compound & symmetry & theory & remark & result & experiment \\
\hline
cooperite (PtS) & - & GFN1-xTB (tight binding) & doubtful: it relaxed to a cell whose proportions differ from the given one's by over 8% & average volume per atom 18.6 A^3/atom & volume 18.36 Å³/atom (diffraction) \\
half-Heusler YPdBi & - & r2SCAN+rVV10 & - & magnetization M 0.00 μ_B/atom & - \\
WS3 & P21/m & r2SCAN+rVV10 & - & formation energy per atom -0.41 eV/atom & - \\
Ga4P3As & P-4m2 & PBEsol & - & formation energy per atom -0.38 eV/atom & - \\